First-principles data

MnCo3Ga2 in Cmmm / DFT (LDA) / calculated E_gap: 0.00 eV
ZrRh4Zn3 in P4/mmm / DFT (r2SCAN) / calculated E_gap: 0.00 eV
Ac2IrTe in #166 / r2SCAN+rVV10 / calculated E_gap: 0.00 eV
LiCa2AgCl6 in #146, at 1 GPa / DFT (r2SCAN) / calculated E_gap: 4.36 eV
delafossite CuAlO2 in R-3m / r2SCAN0 / calculated E_gap: 4.60 eV
GaGe2Bi in #122 / hybrid DFT (HSE06) / calculated E_gap: 0.00 eV
Ca4RhAu in #15 / DFT (r2SCAN) / calculated E_gap: 0.00 eV
ScLuO3 in #167 / SCAN / calculated E_gap: 3.47 eV
CeOs2B2 in #70 / DFT (r2SCAN) / calculated E_gap: 0.00 eV
CeYbS3 in #63 / DFT (r2SCAN) / calculated E_gap: 0.00 eV [experiment: CeYbS3 (Pnma): band gap = 1.3 eV (diffuse reflectance)]
PdPt3Si4 in #2 / DFT (PBEsol) / calculated E_gap: 0.00 eV
C4H5ON2Br in P-1 / hybrid DFT (HSE06) / calculated E_gap: 5.05 eV
wurtzite-stannite Li2CdGeS4 / DFT (r2SCAN) / calculated E_gap: 2.83 eV [experiment: optical gap = 3.1 eV (diffuse-reflectance spectroscopy)]
In6NP2As3 in #156, -2% (0001) biaxial strain / LC-ωPBE / calculated E_gap: 3.75 eV
Ca2SnGeTe4 in Imma / hybrid DFT (HSE06) / calculated E_gap: 0.49 eV
SrLa2SnO6 in #146, R3 chemical order, 62% hetero-pairs / DFT (r2SCAN) (remark: doubtful: a label or description may not fit the structure that was computed) / calculated E_gap: 4.36 eV